Simulation summary

We ran DFT (r2SCAN) on Heusler GaMnRu₂ in Fm3̄m, #225 and found that its formation energy is -0.34 eV per atom.

We ran r²SCAN+rVV10 on InCuI₃Br in P1, #1 and found that its formation energy is -0.54 eV per atom.

When GaKSe₂ in C2/c, #15 is calculated with revTPSS, the formation energy is -1.01 eV per atom.

When NiNa₆Br₆Cl₂ in Fm3̄m, #225 is calculated with r²SCAN+U+rVV10, the formation energy is -1.63 eV per atom.

We ran DFT (LDA) on ZrV3C4 in Pm-3m and found that its formation energy is -0.45 eV per atom.

We ran DFT (r2SCAN) on BaPdIn6 in P4/mmm and found that its formation energy is -0.49 eV per atom.

We ran DFT (r2SCAN) on Sn₂AlAgBa in I4̄m2, #119 and found that its formation energy is -0.39 eV per atom.

We ran AM05 on VB₃ in R3̄m, #166 (remark: doubtful: it includes the strain energy of another functional's geometry) and found that its formation energy is -0.55 eV per atom.

When W₃O₈ in Pbam, #55 is calculated with r²SCAN+U, the formation energy is -2.14 eV per atom. Measurements on W3O8 (monoclinic) find a formation enthalpy of -2274 kJ/mol (298 K).

We ran DFT (r2SCAN) on AgCu₃Y₂ in P4mm, #99 and found that its formation energy is -0.16 eV per atom.

We ran hybrid DFT (HSE06) on MgS in F4̄3m, #216 and found that its formation energy is -1.56 eV per atom. In the lab, MgS (Fm-3m) shows a formation enthalpy of -346 kJ/mol (298.15 K).

We ran DFT (r2SCAN) on AuSc₂ in Pnma, #62 and found that its formation energy is -0.71 eV per atom.

When AlGa₅Mn₆ in Cmmm, #65 is calculated with DFT (r2SCAN), the formation energy is -0.25 eV per atom.

When Al₅In₂Sb₇ in I4̄m2, #119 is calculated with DFT (r2SCAN), the formation energy is -0.25 eV per atom.

When Cu₇Se₂S₂ in Cmmm, #65 is calculated with DFT (r2SCAN), the formation energy is -0.14 eV per atom.

We ran DFT (r2SCAN) on Ba3Rh4Sn16 in I4/mmm and found that its formation energy is -0.44 eV per atom.

When MnP-type VAs (without spin polarization) is calculated with r²SCAN+rVV10, the formation energy is -0.60 eV per atom.

When GdCm(PO₄)₂ in I4̄m2, #119 is calculated with DFT (r2SCAN), the formation energy is -3.19 eV per atom.

When Zn₄Cu₄Hf in I4/mmm, #139 is calculated with r²SCAN+SOC (remark: doubtful: it includes the strain energy of another functional's geometry), the formation energy is -0.07 eV per atom.

We ran optB88-vdW on Al₂Rh₄FeMg in P4/mmm, #123 (remark: doubtful: it includes the strain energy of another functional's geometry) and found that its formation energy is -0.73 eV per atom.

When WMoPtAl in F-43m is calculated with RPA@r²SCAN, the formation energy is -0.14 eV per atom.

When B2 YSb is calculated with rMS-RPBEl, the formation energy is -0.87 eV per atom. In experiments on YSb (Fm-3m), the formation enthalpy is -249.3 kJ/mol (powder, high-temperature direct synthesis calorimetry).

When Mn₄Ag₂GeTe₃ in P4̄m2, #115 is calculated with r²SCAN+rVV10, the formation energy is -0.17 eV per atom.

When SnSiGe₂ in Amm2, #38 is calculated with MS1, the formation energy is 0.09 eV per atom.